Computed values

compound, symmetry, case, theory, remark, result, expt.
C7H7NO2S, "P21/c, #14", -, r2SCAN+rVV10, -, calculated band gap 2.15 eV, -
SrAg10In2, Fmmm, -, r²SCAN, -, plasma frequency 5.25 eV; RMS Fermi velocity 8.70 ×10⁵ m/s; electrical resistivity times electron MFP 16.3 ×10⁻¹⁶ Ω m²; smallest intraband plasma frequency 4.90 eV; maximum Drude plasma frequency 5.56 eV; ρ × λ (best axis) 14.7 ×10⁻¹⁶ Ω m², -
Sr14Al8Ge3, "R-3, #148", "(01-12) facet, terminated by half a layer of Sr, with Al beneath", r²SCAN, -, average surface energy of the two slab faces 0.59 J/m^2; directionally averaged mean tensile surface stress f 0.6 N/m, -
ZnCo(PO4)(OH), P-1, -, r2SCAN+U, -, elastic stiffness C11 131 GPa; elastic stiffness C12 39.1 GPa; elastic stiffness C13 38.9 GPa; elastic stiffness C22 143 GPa; elastic stiffness C23 31.6 GPa; elastic stiffness C33 77.7 GPa, -
ScCu6Au6, "Immm, #71", -, r²SCAN, -, plasma frequency 5.13 eV; RMS Fermi velocity 6.67 ×10⁵ m/s; electrical resistivity times electron MFP 13.3 ×10⁻¹⁶ Ω m²; smallest intraband plasma frequency 4.51 eV; maximum Drude plasma frequency 5.49 eV; ρ × λ (best axis) 11.8 ×10⁻¹⁶ Ω m², -
Rb2Te5, "C2/m, #12", -, r2SCAN+rVV10, -, average Bader volume per Rb atom 29.2 Å3; average Bader volume per Te atom 42.7 Å3, -
CoRe2O8·4H2O, "P-1, #2", -, r2SCAN+U+rVV10, -, electron effective mass 5.90 m_e, -
SrWO4, "P4/nbm, #125", "Sr self-interstitial (Sr_i), optimal growth conditions for forming the defect", r2SCAN with HSE06 band edges, further charges may be stable, "E_f(q = +2, E_F = E_VBM) -4.07 eV", -
Ba2YTi3O8, "P4/mmm, #123", -, r2SCAN+U, -, shear modulus of elasticity 76.3 GPa; modulus of elasticity in tension 194 GPa; Poisson ratio 0.27; calculated density 5.81 g/cm³; K 129 GPa; universal elastic anisotropy index 0.65, -
LaY2AlN, "P4/mmm, #123", -, r²SCAN, -, La 5d orbital occupancy per atom 2.1; band center ε_5d − E_F of occupied La states -2.11 eV; La 4f orbital occupancy per atom 0.2; band center ε_4f − E_F of occupied La states -2.28 eV; Y 4d orbital occupancy per atom 1.8; band center ε_4d − E_F of occupied Y states -2.06 eV, -
Fr(O2)4, Immm, -, r2SCAN shifted to the HSE06 gap, -, calculated absorption onset relative to the band gap 0.94 eV; direct absorption edge (α = 10 μm⁻¹) 2.02 eV; η_max of an ideal 0.5 μm thick solar cell (direct transitions only) 10.1 %, -
4H-SnSe2, -, -, r²SCAN, -, refractive index n_⊥ for polarisation normal to c 3.151; refractive index for polarisation parallel to the c-axis 2.756, "SnSe2 (P-3m1): refractive index = 3.26 (in the basal plane), refractive index = 2.88 (along c)"
GeSiC, P3m1, -1% uniaxial strain along [0001], GGA-PBEsol, -, calculated band gap 0.00 eV, -
cubic KCoF3, -, -, r2SCAN+rVV10, the highest polar mode's, long-wavelength transverse optical (TO) phonon frequency 456 cm^-1, -
orthorhombic GdMnO3, -, -, optB88-vdW, -, magnetic moment per atom 0.60 μ_B/atom, -
KIBr2, P63/mmc, -, LDA, -, electron effective mass 0.57 m_e, -
Ba16GeO17, "P1, #1", -, "r2SCAN+rVV10 with independent particles and HSE06's gap, where absorption reaches 1 per μm", 1.04 eV above the gap, photon energy at which the absorption coefficient reaches 1 μm⁻¹ 3.49 eV, -
CsCO2N4, P-1, -, r2SCAN shifted to the HSE06 gap, -, "n(589 nm) at 34° from c 1.55; n(589 nm, E nearly ⊥ ac) 1.91; refractive index at 589 nm in a direction 32° from the a axis 2.43", -
ordered Mg0.5Hg0.5Se, "Cm, #8", -, r2SCAN+rVV10, -, shear modulus of elasticity 14.6 GPa; modulus of elasticity in tension 40.1 GPa; Poisson ratio 0.37; calculated density 5.79 g/cm³; K 51.3 GPa; universal elastic anisotropy index 1.3, -
chalcopyrite AgAlS2, I-42d, at 2 GPa, HSE12, -, calculated band gap 3.66 eV, "AgAlS2 (I-42d) at ambient pressure: band gap = 3.13 eV (single crystal, room-temperature gap)"
Sc2Co5NiB2, "P4/mbm, #127", -, r²SCAN, -, electric field gradient V_zz at Sc -2.92 ×10²¹ V/m²; η of the EFG at Sc 0.89; Sc NQCC (absolute value) 15.5 MHz; max. NQR freq. (Sc) 3.04 MHz; electric field gradient V_zz at Ni -3.31 ×10²¹ V/m²; η of the EFG at Ni 0.00, -
BaCO3, "C2/c, #15", -, r²SCAN, -, phonon free energy at 50 K 92 meV per atom; phonon free energy at 100 K 90 meV per atom; phonon free energy at 200 K 76 meV per atom; phonon free energy at 298 K 55 meV per atom; phonon free energy at 600 K -40 meV per atom; phonon free energy at 1000 K -216 meV per atom, -
CsNaAgBr3, "P21/m, #11", -, r2SCAN+rVV10, -, electric field gradient V_zz at Cs -3.92 ×10²¹ V/m²; η of the EFG at Cs 0.15; Cs NQCC (absolute value) 0.325 MHz; max. NQR freq. (Cs) 0.069 MHz; electric field gradient V_zz at Na -0.23 ×10²¹ V/m²; η of the EFG at Na 0.96, -
Pd7In2Ga2, "P-1, #2", -, r²SCAN, -, electric field gradient V_zz at In 10.3 ×10²¹ V/m²; η of the EFG at In 0.91; In NQCC (absolute value) 192 MHz; max. NQR freq. (In) 29.8 MHz; electric field gradient V_zz at Ga 2.65 ×10²¹ V/m²; η of the EFG at Ga 0.89, -
Ga2Al3As4N, R3m, -, PET-OMat-S (machine-learned potential), without LO-TO splitting, highest-frequency Γ mode without LO–TO splitting 673 cm^-1, -
Pd2CuZn3, "P-3m1, #164", -, r²SCAN, -, first-neighbor distance r(Cu–Zn) 2.57 Å; first-neighbor distance r(Pd–Zn) 2.57 Å, -
Ba7Ru4O15Cl2, "R-3m, #166", -, r²SCAN, -, first-neighbor distance r(Ru–O) 1.87 Å; first-neighbor distance r(Ba–O) 2.54 Å; first-neighbor distance r(Ba–Cl) 3.16 Å, -
Dy2RhAl4Si2, I4/mmm, -, r²SCAN, -, compression modulus 103 GPa, -
Ta4Co5Sb5, "I-4, #82", -, r²SCAN, -, E above hull 0.0 meV per atom; cohesive energy (E_coh) 5.18 eV/atom; calculated density 10.65 g/cm³; energy of formation including the spin-orbit interaction -0.306 eV/atom, -
AuInGeSe2S2, "C2, #5", under uniaxial strain of +1.6% in the [100] direction, HSE06, -, longest Ge bond length in the first coordination shell 2.371 Å; average Poisson strain -0.366 %, -
Ba4IrAg2, "C2/m, #12", -, r²SCAN, -, Ba-5d N(E_F) per eV per Ba atom 0.50; Ir-5d N(E_F) per eV per Ir atom 0.14; Ag-4d N(E_F) per eV per Ag atom 0.019, -
BaH2, Pnma, -, r²SCAN, -, K/μ 1.72; compressional wave velocity 3.64 km/s; transverse elastic wave velocity v_t 2.08 km/s; v_m 2.32 km/s; T_D 261 K; minimum lattice thermal conductivity 0.62 W m⁻¹ K⁻¹, -